| Crystal | Space group | Case | Theory | Remark | Result | measured |
|---|---|---|---|---|---|---|
| Cs2HfCl6 (cesium hexachlorohafnate) | P-3m1 | - | HSEsol | - | mean atomic volume 30.3 A^3/atom | - |
| half-Heusler PtSbSc | - | - | DFT-PBEsol | - | lowest Γ-point phonon frequency excluding acoustic modes (imaginary reported as negative) 159.0 cm^-1; average lattice thermal conductivity at 300 K 13.36 W/(m·K); lattice thermal conductivity (κxx + κyy + κzz)/3 at 300 K with one isotope per element 13.45 W/(m·K) | - |
| HgTe2Zn | P-4m2 | - | PBE0 | - | theoretical minimum direct energy gap 1.650 eV | - |
| CuGa2In | P4/mmm | - | MACE-MPA-0 (machine-learned potential) | doubtful: it relaxed to a cell whose proportions differ from the given one's by over 8% | lowest Γ-point phonon frequency excluding acoustic modes (imaginary reported as negative) -83.07 cm^-1 | - |
| B2GaLiO5 | Pna21 | - | DFT-r2SCAN | - | total magnetic moment per atom 0.00 μ_B/atom | - |
| Na2TaNbO6 | R3 | - | DFT-r2SCAN | - | total magnetic moment per atom 0.00 μ_B/atom | - |
| CrMoC2 | P4/mmm | - | revPBE | - | formation enthalpy 0.10 eV atom⁻¹ | - |
| C2HfTa | P4/mmm | - | DFT-PBEsol | - | elastic Debye temperature θD 574.8 K | - |
| LiPO3 (lithium metaphosphate) | R-3c | - | HSE06@PBE | - | theoretical energy gap 5.74 eV | - |
| Bi2ILaO4 | P4/mmm | temperature: 300 | Boltzmann equation in PET-MAD, on a structure that the potential relaxed and DFT didn't | - | relative weight of the Wigner coherence term in κ_lat at 300 K (BTE with an ML interatomic potential) 4 %; four-phonon scattering rate normalized to the total rate for heat-carrying phonons at 300 K (BTE with MLP force constants) 14 %; Λ at κ_cum/κL = 0.5 (MLP-based phonon BTE, 300 K) 20.8 nm | - |
| Al6BaGe2 | P4/mmm | - | DFT-PBEsol | - | mean atomic volume 19.9 A^3/atom | - |
| AuF6Na | R-3 | - | DFT-r2SCAN | - | formation enthalpy -1.63 eV atom⁻¹ | - |
| GeHfO8TiZr | I-4 | neutral zirconium-on-germanium antisite, pure-element reservoirs, 60-atom supercell | DFT-PBE | doubtful: it includes the strain energy of another functional's geometry | ΔEf -4.44 eV | - |
| KMg4InAs4 | I-4m2 | - | DFT-r2SCAN | - | formation enthalpy -0.65 eV atom⁻¹ | - |
| Mn5O8 | R-3m | double counting: following, kelvin: 600 | PBEsol+DMFT at 600 K | - | DMFT magnetic-ion character of the band-edge states (lesser of the two edge values, 0 if there is no gap or a broad band defines it) 63 % | - |
| infinite-layer CaCuO2 | - | - | DFT-r2SCAN | - | formation enthalpy -2.00 eV atom⁻¹ | - |
| zinc-blende aluminium phosphide | - | at p = 0.5 GPa | DFT-r2SCAN | - | harmonic mean of the directional hole effective masses 0.360 m_e | - |
| Ba4OSe3 | Pm-3m | - | DFT-PBE | - | average high-frequency dielectric constant 5.177; long-wavelength refractive index n∞ averaged over polarisation directions 2.275; extraordinary minus ordinary refractive index 0.000 | - |
| C2NTi2V | I4mm | - | DFT-r2SCAN | - | C33 549.5 GPa; C44 201.8 GPa; polarization-averaged intraband plasma energy 5.048 eV; Drude plasma frequency for light polarized in the basal plane 5.526 eV; c-axis Drude plasma frequency 3.922 eV; orientation-averaged ρλ product 9.482 10⁻¹⁶ Ω m² | - |
| Be3Cu | Fm-3m | - | r²SCAN+rVV10 | - | ρ_calc 4.31 g/cm3; cohesive energy per atom 4.01 eV atom⁻¹; DOS at the Fermi level 0.158 per eV per atom | - |
| Au2Zr | I4/mmm | - | CHGNet 0.3.0 (machine-learned potential) | - | bulk modulus B0 113 GPa | - |
| wurtzite ZnS | P63mc | (10-10) surface, 6.6 Å film | PBE+D3(BJ) | - | surface ionization potential (IP) 5.95 eV | ZnS (phase not stated): surface ionisation energy 7.5 eV |
| half-Heusler LuNiSb | - | - | DFT-PBEsol | - | bulk modulus B0 107 GPa | - |
| LiPbY | F-43m | - | DFT-r2SCAN | - | formation enthalpy -0.47 eV atom⁻¹ | - |
| cubic lanthanum aluminum oxide | - | uniaxially strained by -4.5% along [111] | DFT (LDA) | - | theoretical energy gap 3.20 eV | unstrained LaAlO3 (perovskite): band gap 5.6 eV (d-state bandgap) |
| InAlPAs | P3m1 | -1.2% biaxial strain in the (0001) plane | DFT-PBEsol | - | lowest Γ-point phonon frequency excluding acoustic modes (imaginary reported as negative) 55.83 cm^-1; average lattice thermal conductivity at 300 K 29.74 W/(m·K); lattice thermal conductivity κ⊥ (normal to c) at 300 K 30.68 W/(m·K); κph ∥ c at 300 K 27.86 W/(m·K); lattice thermal conductivity (κxx + κyy + κzz)/3 at 300 K with one isotope per element 29.79 W/(m·K) | - |
| Ca2MgN | R-3m | - | r²SCAN+rVV10 | - | ρ_calc 2.07 g/cm3; energy relative to the most stable decomposition products 58 meV atom⁻¹; cohesive energy per atom 3.42 eV atom⁻¹; DOS at the Fermi level 0.31 per eV per atom | - |
| Br2CdO2Zr | P4mm | at p = 1 GPa | DFT (LDA) | - | conduction-band effective mass 0.36 m_e | - |
| cassiterite (stannic oxide) | - | at p = 8 GPa | DFT-PBEsol | - | mean atomic volume 11.8 A^3/atom | SnO2 (P42/mnm) at ambient pressure: volume 11.91 Å³/atom (diffraction) |
| TiSiO4 (titanium orthosilicate) | I-4m2 | - | rigid-ion Morse (force field) | - | shear modulus (VRH average) 89.13 GPa; aggregate Young's modulus Y (VRH) 236.1 GPa; C11 341.0 GPa; C12 208.9 GPa; C13 183.8 GPa; C33 239.5 GPa | - |
| AcScSb | I4/mmm | - | r²SCAN+rVV10 | - | total magnetic moment per atom 0.19 μ_B/atom | - |
| BFeKO4 | C2 | - | r²SCAN+U | - | mean atomic volume 14.6 A^3/atom | - |